First-principles data

Formula	Symmetry	Case	Theory	Remark	Result	experiment
Pt₃Te₄	#160	-	r2SCAN+rVV10	-	bulk elastic modulus 56 GPa	-
monoclinic O₂Zr	-	nitrogen dopant on an oxygen site paired with a niobium dopant on a zirconium site	DFT (r2SCAN)	N_O–Nb_Zr(+5) may not be converged	(+5/+3) CTL above the VBM 0.54 eV	-
TiW₇	#123	-	DFT (r2SCAN)	-	net magnetization 0.00 μB/atom	-
KNaPdTe₂	#36	-	r2SCAN+rVV10	-	Na quadrupolar coupling magnitude 1.70 MHz; Na NQR frequency ν_NQR (highest line) 0.938 MHz	-
CaMgO₂	#59	at a temperature of 300 K	DFT (r2SCAN)	-	phonon thermal conductivity 6.1 W m-1 K-1; κ_lat without phonon-isotope scattering 6.1 W m-1 K-1; lattice thermal conductivity at a crystallite size of 100 nm 4.4 W m-1 K-1; lattice contribution to the thermal diffusivity 2.1 mm²/s; CV/V 2.87 MJ/(m³ K); heat-capacity-weighted anharmonic phonon linewidth as a percentage of frequency 5.7	-
InPd₇	#225	-	DFT (r2SCAN)	-	λ 0.283; electronic mean free path at T = 300 K 7.245 nm	-
Nb₃Sb	#223	-	DFT (r2SCAN)	-	electrical resistivity at 300 K 66.2 μΩ·cm	resistivity = 72 μΩ cm (single crystal, 300 K, four-probe ac)
CN	Pnnm	-	hybrid DFT (HSE06)	-	calculated minimum direct energy gap 6.129 eV; VRH shear modulus G 365.9 GPa; aggregate Young's modulus Y (VRH) 830.5 GPa; Poisson's ratio (Voigt–Reuss–Hill average) 0.135; polycrystalline longitudinal sound velocity 15.62 km s⁻¹; speed of sound (shear waves, polycrystal) 10.15 km s⁻¹	-
amorphous ZrO₂ covered by AlSi₃	-	-	r2SCAN with HSE06 band edges	a learned potential made the glass; doubtful	hole injection barrier 4.196 eV	-
K₃O₉U₂Y	#164	-	DFT (r2SCAN)	-	ΔE_hull 9 meV per atom; cohesion energy 5.99 eV/atom; ρ 5.81 g/cm^3; spin-orbit-corrected formation energy per atom -3.144 eV/atom	-
cubic Laves phase Cr₂Ta	-	2p core orbital of chromium, reference: chromium, in space group 229	DFT (r2SCAN)	-	XPS binding energy referenced to EF 574.11 eV; XPS chemical shift -0.15 eV; core-level shift excluding final-state screening -0.15 eV; screening contribution to the core-level shift -0.01 eV	-
amorphous Si4O5N2	-	F on N's site, mean over sites	hybrid DFT (HSE06)	this method failed its lab check in oxides; a learned potential made the glass; HSE06 spreads holes too much in silica	(+2/0) CTL above the VBM 1.53 eV; (+2/0) CTL below the CBM 3.93 eV	-